Task: estimate the r2SCAN meta-GGA result for orthorhombic Cu$_{3}$Sn in Immm.
Answer: volume 14.0 Å³/atom
When Cu3Sn (Cmcm) is measured, the volume is 14.28 Å³/atom (293 K, diffraction).

Q: What does r2SCAN+rVV10 with HSE06 band edges give for the KMgF$_{3}$(110)/ZnF$_{2}$(100) interface?
A: The valence offset (film less substrate) is -0.941 eV and the conduction offset (film less substrate) is 2.70 eV.

Task: estimate the r2SCAN meta-GGA result for tetragonal Ir$_{3}$InGa$_{2}$ in P4/mmm.
Answer: field gradient Vzz (In) -5.41 ×10²¹ V/m², field gradient's asymmetry (In) 0.00, quadrupole coupling size (In) 101 MHz, highest NQR line (In) 16.8 MHz, field gradient Vzz (Ga) -0.88 ×10²¹ V/m² and field gradient's asymmetry (Ga) 0.00

Task: estimate the r2SCAN meta-GGA result for pseudo-hollandite TlCr$_{5}$Se$_{8}$.
Answer: elastic constant (C44) 30.5 GPa, elastic constant (C55) 26.3 GPa, elastic constant (C66) 32.4 GPa, elastic constant (C15) 6.2 GPa, elastic constant (C25) 5.7 GPa and elastic constant (C35) 11.7 GPa